DFT results

compound  space group  case  experiment  method  remark  result
tetragonal In<sub>5</sub>MgLa  P4/mmm, No. 123  -  -  r²SCAN  -  plasma energy 5.20 eV; rms band velocity at the Fermi level 9.18 ×10⁵ m/s; ρ<sub>0λ</sub> product 18.1 ×10⁻¹⁶ Ω m²; lowest free-carrier plasma energy 5.15 eV; largest intraband plasma frequency 5.30 eV; resistivity scaling figure of merit ρλ for the best axis 16.1 ×10⁻¹⁶ Ω m²
Cu2Cr3SnS8  R-3m  -  -  r²SCAN  -  NN Cu–S separation 2.28 Å; NN Cr–S separation 2.41 Å; NN Sn–S separation 2.54 Å
a-AlN  -  Al vacancy (V<sub>Al</sub>), site-averaged  -  HSE  this method missed its lab check in oxides; a learned potential made the glass  vertical transition level (-2 → -3) relative to the valence band maximum 2.85 eV; vertical charge transition level below the CBM, charge -2 to -3 0.68 eV; vertical transition level (-3 → -2) relative to the valence band maximum 1.00 eV; vertical charge transition level below the CBM, charge -3 to -2 2.53 eV
monoclinic Ni<sub>6</sub>CoNb  C2/m, No. 12  -  -  r²SCAN  -  average QTAIM atomic volume of Nb 12.1 Å3; average QTAIM atomic volume of Co 10.7 Å3; average QTAIM atomic volume of Ni 11.4 Å3
orthorhombic InSb<sub>3</sub>S<sub>6</sub>  Cmc2<sub>1</sub>, No. 36  -  -  r2SCAN+rVV10  -  mass per unit volume 4.28 g/cm³; formation energy ΔE<sub>cp</sub> relative to the most competing phases 107 meV atom⁻¹; cohesive energy of the solid 3.28 eV atom⁻¹
In2Se5  Cc  -  -  r²SCAN  -  temperature derivative of the conduction band minimum energy at 300 K without thermal expansion -0.38 meV/K; zero-point renormalization of the conduction band minimum at fixed lattice parameters -37 meV; electron–phonon renormalisation of the conduction band minimum at 300 K with fixed lattice parameters -129 meV
(100) monoclinic Pd<sub>7</sub>Fe<sub>5</sub> surface  C2/m, No. 12  d<sub>slab</sub> = 6.6 Å  -  r²SCAN  -  density of states within about 0.2 eV of the Fermi energy 0.804 states/eV per atom; spin polarisation near the Fermi level -63.88 %; highest spin magnetic moment among all atomic sites 3.477 μB
monoclinic Ag<sub>6</sub>W<sub>3</sub>O<sub>20</sub>Te<sub>4</sub>  C2/c, No. 15  -  -  r²SCAN  -  n-type DOS effective mass 8.4 mₑ; effective conduction band density of states (300 K) 6.1e+20 cm⁻³; CB1–CB2 separation 0.00 eV; hole effective mass m<sub>h</sub>* 16 mₑ; hole DOS effective mass 14 mₑ; effective DOS N<sub>v</sub> (T = 300 K) 1.4e+21 cm⁻³
hexagonal MoZnN<sub>2</sub>  P6<sub>3</sub>mc, No. 186  -  -  r²SCAN  -  average volume per atom 10.5 A^3/atom
GaSe  P-6m2  -  refractive index 2.993 (at 630 nm, in the basal plane, quoted from Abdullaev 1975), refractive index 2.506 (at 1000 nm, along c, Mueller-matrix imaging ellipsometry)  r2SCAN+rVV10 shifted to the HSE06 gap  -  refractive index at 589 nm (E ⊥ c) 2.89; RI at 589 nm (along c) 2.92
C8H12N6NiO6  P21/c  -  -  r2SCAN+rVV10  -  energy above the hull (EAH) 175 meV atom⁻¹; cohesive energy of the solid 4.72 eV atom⁻¹; mass per unit volume 1.80 g/cm³
monoclinic Fe<sub>4</sub>K<sub>14</sub>O<sub>13</sub>  P2<sub>1</sub>/c, No. 14  -  -  r2SCAN+U  -  calculated E<sub>g</sub>^dir 2.50 eV
monoclinic Al<sub>2</sub>Se<sub>5</sub>  C2/m, No. 12  ε_[010] = -1%, uniaxial  -  DFT-LDA  -  lowest zone-center optical phonon frequency (negative if imaginary) 53.81 cm-1
orthorhombic NiCo<sub>2</sub>  Cmcm, No. 63  -  -  r²SCAN  -  average volume per atom 10.6 A^3/atom
PrCuSn2  Cmcm, #63  -  -  r²SCAN  -  Pr 5d PDOS at E<sub>F</sub> (states/eV/Pr atom) 0.33; Cu 3d PDOS at E<sub>F</sub> (states/eV/Cu atom) 0.037; Sn 5s PDOS at E<sub>F</sub> (states/eV/Sn atom) 0.043; Sn 5p PDOS at E<sub>F</sub> (states/eV/Sn atom) 0.12
MgZnInBr5  C2/c  -  -  r2SCAN+rVV10  -  calculated bandgap 3.23 eV